Task: estimate the DFT (PBEsol) result for tetragonal TiSnS4 [P-4m2, #115].
Answer: average volume per atom 21.0 Å^3/atom

Q: What does r2SCAN meta-GGA give for α-Na2S2 [P-62m]?
A: The average volume per atom is 22.3 Å^3/atom.
As measured, Na2S2 (R-3m) has a volume of 26.23 Å³/atom (diffraction).

Task: estimate the r2SCAN meta-GGA result for cubic Mg3AsCl3 [Pm-3m, #221].
Answer: average volume per atom 20.9 Å^3/atom

Q: What does r2SCAN+rVV10 give for VRhSb [F-43m] (at 2.5 GPa)?
A: The average volume per atom is 18.0 Å^3/atom.

Q: What does HSE06 hybrid DFT give for orthorhombic Ca2PF [Pmmn, #59] ((001) plane strained biaxially by +2%)?
A: The average volume per atom is 21.9 Å^3/atom.

Task: estimate the PET-OMat-S (machine-learned potential) result for tetragonal Ir2Mo2Si3Ge [P4mm, #99].
Answer: average volume per atom 14.1 Å^3/atom

Q: What does r2SCAN meta-GGA give for tetragonal Hf5Ru4Zn [P4/mmm, #123]?
A: The average volume per atom is 17.0 Å^3/atom.

Q: What does r2SCAN meta-GGA give for rhombohedral Ca2PtGaO6 [R-3, #148] (at 8 GPa)?
A: The average volume per atom is 10.8 Å^3/atom.

Task: estimate the r2SCAN meta-GGA result for CaY2HfO6 [R3].
Answer: average volume per atom 14.0 Å^3/atom

Q: What does r2SCAN+rVV10 give for KSrTbBr6 [P-31c]?
A: The average volume per atom is 37.0 Å^3/atom.

Task: estimate the rVV10 result for monoclinic C8H6Te2 [P21/c, #14].
Answer: average volume per atom 13.3 Å^3/atom

Q: What does HSE06 hybrid DFT give for monoclinic LiFeBr2I2 [C2, #5] ((001) plane strained biaxially by -0.75%)?
A: The average volume per atom is 39.0 Å^3/atom.

Task: estimate the r2SCAN-L result for tetragonal BePbSb2 [I-42d, #122] ((100) plane strained biaxially by +2%).
Answer: average volume per atom 30.1 Å^3/atom

Q: What does r2SCAN meta-GGA give for monoclinic HgScAlSiO6 [C2, #5]?
A: The average volume per atom is 12.1 Å^3/atom.

Task: estimate the r2SCAN+D3(BJ)-ATM result for cubic RaTiO3 [Pm-3m, #221].
Answer: average volume per atom 13.2 Å^3/atom

Q: What does r2SCAN meta-GGA give for trigonal CaY3Mg8 [P3m1, #156]?
A: The average volume per atom is 26.5 Å^3/atom.